Q: What does DFT-HSE06 give for CoTlLi2O4 (I-42m, tetragonal)?
A: The calculated lowest direct bandgap is 2.44 eV and the calculated E_g (with SOC) is 1.92 eV.

Q: What does r2SCAN+rVV10 give for ordered Mg0.75Cd0.25Se (P-43m, cubic)?
A: The single-axis rms displacement u_rms (Mg, 0 K) is 0.061 Å, the single-axis rms displacement u_rms (Cd, 0 K) is 0.047 Å and the single-axis rms displacement u_rms (Se, 0 K) is 0.047 Å.

Q: What does DFT-r2SCAN give for BiSc4Sb2As (P2/m, monoclinic)?
A: The elastic stiffness C44 is 56.0 GPa, the elastic stiffness C55 is 55.9 GPa, the elastic stiffness C66 is 43.4 GPa, the elastic stiffness C15 is -16.8 GPa, the elastic stiffness C25 is 16.8 GPa and the elastic stiffness C35 is 0.4 GPa.

Task: estimate the HSE12 result for the (010) surface of Cs2BaCd2Te4 (C2/m) (7.1 Å film).
Answer: CBM depth below vacuum 2.56 eV

Q: What does DFT-r2SCAN give for CuSc4Te (P21/m, monoclinic)?
A: The mean density of states in a window of roughly ±0.4 eV centred on E_F is 0.953 states/eV per atom.

Q: What does DFT-r2SCAN give for Zr2AuIn (P4/mmm)?
A: The electronic density of states N(E_F) with SO coupling is 0.89 per eV per atom.

Q: What does DFT-r2SCAN give for In2CdGeN4 (I-42m, tetragonal) (temp. 600 K)?
A: The size of cubic forces relative to harmonic forces in per cent for classical thermal motion is 23, the four-phonon scattering as a percentage of all scattering of heat-carrying phonons is 11 and the percentage contribution of tunneling to thermal conductivity is 1.

Task: estimate the r2SCAN+rVV10 shifted to the HSE06 gap result for Pb2BaSe3 (Immm, orthorhombic).
Answer: refractive index extrapolated to infinite wavelength 3.17, optical dielectric constant 10.0, real part of the complex refractive index at 589 nm 4.20, birefringence in the long-wavelength limit 0.232, Δn(589 nm) 1.326 and energy at which direct absorption first reaches 1 per micrometre 2.08 eV

Q: What does r2SCAN+rVV10 give for GaLa3Br3 (Pm-3m, cubic)?
A: The shear modulus is 26.4 GPa, the Young's modulus E is 67.0 GPa, the Poisson ratio is 0.27, the crystal density is 5.29 g cm⁻³, the bulk modulus B is 48.6 GPa and the A_U is 2.6.

Task: estimate the DFT-r2SCAN result for NiAuAgIn (I-4m2).
Answer: E_f -0.02 eV atom⁻¹

Q: What does r2SCAN+rVV10 give for Cr2MnGeTe6 (R3, rhombohedral)?
A: The mean atomic volume is 26.3 Å³ per atom.

Task: estimate the r2SCAN with HSE06 band edges result for N on O's site in BaCu2O2 (I41/amd).
Answer: number of unpaired electrons in the 0 charge state 1 and number of unpaired electrons in the -1 charge state 0.00

Q: What does r2SCAN+rVV10 give for tetragonal HfSiS (001) on top of cubic RbCl (100) (remark: this method failed a lab check: work of separation)?
A: The work of separation is 0.220 J m-2.

Q: What does DFT-HSE06 give for USr2NaF8 (I4/mmm, tetragonal)?
A: The calculated bandgap is 2.39 eV.

Q: What does DFT-r2SCAN give for the (0001) surface of YbAgO2 (R-3m) (ending in half a plane of Ag over O)?
A: The local magnetic moment of the topmost Yb atoms is 0.90 Bohr magnetons.

Q: What does DFT-r2SCAN give for hexagonal gallium(III) sulfide?
A: The optical dielectric constant is 5.47, the ionic contribution to the dielectric constant is 3.82, the n is 2.34, the optical anisotropy Δn is 0.031, the reflectance in the transparent region below the gap is 0.161 and the electronic contribution to the polarizability is 15.7 Å³ per formula unit.
When Ga2S3 (β, monoclinic, Cc) is measured, the size of the birefringence is 0.0239 (single crystal). When Ga2S3 (γ, F-43m) is measured, the electronic permittivity is 5.8 (298 K, infrared reflectivity).

Q: What does DFT-HSE06 give for Rh2Mg2Si (P4/mbm, tetragonal) (remark: doubtful: it includes the strain energy of another functional's geometry)?
A: The E_f is -0.82 eV atom⁻¹.

Task: estimate the DFT-HSE06 result for a C-on-As substitution (C_As) in ordered Ca3BiAs0.5P0.5 (P21/c, monoclinic).
Answer: (0/−) level relative to the valence band maximum 0.63 eV and (0/−) level's depth below the conduction band minimum 0.74 eV

Task: estimate the r2SCAN+rVV10 result for ZrAg2BaBr8 (P-1, triclinic).
Answer: electron DOS effective mass 2.7 m₀, 300 K effective density of conduction-band states N_C 1.1e+20 per cm³, energy offset of the second conduction band from the first 0.05 eV, effective mass of a hole (m*_h) 3.7 m₀, density-of-states mass m_d* for holes 5.6 m₀ and effective density of states in the valence band at 300 K 3.3e+20 per cm³

Task: estimate the DFT-r2SCAN result for RhCo3Mn4 (I4/mmm, tetragonal).
Answer: E_f -0.17 eV atom⁻¹

Q: What does DFT-r2SCAN give for TaZr2B6 (P6/mmm, hexagonal)?
A: The electronic density of states N(E_F) with SO coupling is 0.20 per eV per atom and the E_coh with spin-orbit coupling is 7.14 eV atom⁻¹.

Q: What does r2SCAN+U+rVV10 give for VMnTlBr6 (C2, monoclinic)?
A: The mean atoms-in-molecules (AIM) charge on Tl is 0.73 e, the mean atoms-in-molecules (AIM) charge on Mn is 1.36 e, the mean atoms-in-molecules (AIM) charge on V is 1.64 e and the mean atoms-in-molecules (AIM) charge on Br is -0.62 e.

Task: estimate the DFT-r2SCAN result for interstitial N (N_i) in V3B2 (P4/mbm, tetragonal).
Answer: N–host binding energy for a single guest atom 0.64 eV, partial atomic volume of a single added N atom 6.9 Å^3 and total magnetic moment of the cell with one extra N atom relative to the pristine cell 0.00 Bohr magnetons

Task: estimate the DFT-r2SCAN result for SnPd6Mo (P4/mmm, tetragonal).
Answer: distance between the nearest molybdenum and palladium atoms 2.75 Å, closest Pd–Pd contact distance 2.75 Å and distance between the nearest palladium and tin atoms 2.79 Å

Task: estimate the DFT-r2SCAN result for the Hf3Ti/Al2O3 interface (remark: a learned potential made the glass).
Answer: vacuum work function of the electrode cleaved from the insulator 3.491 eV and unrelaxed interfacial separation energy per unit area 4.328 J m-2

Task: estimate the DFT-r2SCAN result for Sn2CaRa3O6 (P-3m1, trigonal).
Answer: EFG V_zz (O) 4.82 ×10²¹ V/m², asymmetry parameter of the electric field gradient at O 0.39, absolute value of the nuclear quadrupole coupling constant of oxygen 2.98 MHz and highest pure quadrupole resonance frequency of oxygen 0.871 MHz

Q: What does DFT-r2SCAN give for PdGa5 on AlN(0001)?
A: The interfacial energy γ is 1.55 J m-2.

Q: What does HSE06+SOC give for ZnxCd1−xSe (x = 0.375)/Zn0.6875Cd0.3125Se0.625Te0.375 grown on InP(001)?
A: The CBO (second layer relative to the first layer) is 0.414 eV, the VBO (first layer relative to the second layer) is -0.498 eV, the calculated band gap of the first layer is 1.62 eV and the calculated band gap of the second layer is 1.54 eV.

Task: estimate the DFT-r2SCAN result for silica (SiO2) (I-42d, tetragonal).
Answer: EFG V_zz (Si) -0.054 ×10²¹ V/m², asymmetry parameter of the electric field gradient at Si 0.00, EFG V_zz (O) 9.11 ×10²¹ V/m², asymmetry parameter of the electric field gradient at O 0.17, absolute value of the nuclear quadrupole coupling constant of oxygen 5.64 MHz and highest pure quadrupole resonance frequency of oxygen 1.68 MHz
As measured, SiO2 (P41212) has a field gradient asymmetry of 0.125 (for O) and a quadrupole coupling of 5.3 MHz (for O, for ¹⁷O).

Task: estimate the SCAN+rVV10 result for LaZnSi (P-6m2).
Answer: mean density of states in a window of roughly ±0.2 eV centred on E_F 0.645 states/eV per atom and Fermi-surface average of v_F 3.605 10⁵ m/s

Task: estimate the r2SCAN+rVV10 result for Np2LaRb3Te6 (C2/m, monoclinic).
Answer: VBM offset between the two spin channels 0.93 eV and energy of the other spin channel's band edge above the conduction band minimum 0.28 eV

Task: estimate the DFT-HSE06 result for Mg5Y (Cmmm).
Answer: calculated bandgap 0.00 eV